PET-MAD-S 1.6 (machine-learned potential) gives chalcopyrite CdSnSb2 a volume of 34.9 A^3/atom.
r2SCAN+U+rVV10 predicts that RbAgMn2Br6 in C2/c has a volume of 32.9 A^3/atom.
PET-MAD-S 1.6 (machine-learned potential) predicts that Zr2AuGa3 in R-3m (+1.2% biaxial strain in the (11-20) plane) has a volume of 17.6 A^3/atom.
r2SCAN+rVV10 predicts that GaSn2Bi in P4/mmm has a volume of 26.3 A^3/atom.
DFT (r2SCAN) gives CoSnS in Pmn2_1 a volume of 16.6 A^3/atom.
Measurements on BaBAsO5 (P31) find a volume of 13.54 Å³/atom (diffraction). DFT (r2SCAN) gives stillwellite-type BaBAsO5 a volume of 13.8 A^3/atom.
DFT (r2SCAN) predicts that LaNi4Au in P-6m2 has a volume of 15.6 A^3/atom.
DFT-PBEsol gives Sr2EuAl in P4mm a volume of 37.3 A^3/atom.
DFT (r2SCAN) predicts that Ca4AsPO in I4mm has a volume of 22.1 A^3/atom.
In experiments on unstrained CoFe (Pm-3m), the volume is 11.66 Å³/atom (diffraction). DFT-PBEsol gives B2 CoFe (-3% (111) biaxial strain) a volume of 10.6 A^3/atom.
As measured, Cs2O (R-3m) has a volume of 33.10 Å³/atom (diffraction). r2SCAN+rVV10 gives anti-CdCl2-type Cs2O in R-3m a volume of 31.9 A^3/atom.
SCAN+rVV10 gives GeO in P213 a volume of 14.2 A^3/atom.
DFT-PBEsol gives Nb3Ti4Mo in P4/mmm a volume of 16.4 A^3/atom.
r2SCAN+U+rVV10 gives Ni(OH)F in R3m a volume of 9.6 A^3/atom.
rev-vdW-DF2 gives BiSF in P6_3mc a volume of 21.6 A^3/atom.
DFT-PBEsol predicts that Co4In4Sn2BiSb in Pm has a volume of 19.5 A^3/atom.
r2SCAN+rVV10 gives SbF5 in C2/c a volume of 13.4 A^3/atom.
DFT (r2SCAN) gives CrFe5 in Cmmm a volume of 11.8 A^3/atom.
Experiment gives CuO (C2/c) a volume of 10.13 Å³/atom (diffraction). DFT (r2SCAN) gives CuO in P4_2/mmc a volume of 10.7 A^3/atom.
PET-OMat-S+D3(BJ) (machine-learned potential) gives Rb2SeCl4Br2 in I4/mmm a volume of 29.7 A^3/atom.
DFT (r2SCAN) predicts that Ir3SiO8 in Immm has a volume of 9.9 A^3/atom.
DFT (r2SCAN) gives Ca3Pd9B2Bi in P-3m1 a volume of 18.2 A^3/atom.
DFT (r2SCAN) gives Cs4RbAuO2Te in P4/mmm a volume of 38.2 A^3/atom.
As measured, SrRuO3 (Pnma) has a volume of 12.08 Å³/atom (diffraction). DFT (r2SCAN) predicts that SrRuO3 in Imma has a volume of 12.2 A^3/atom.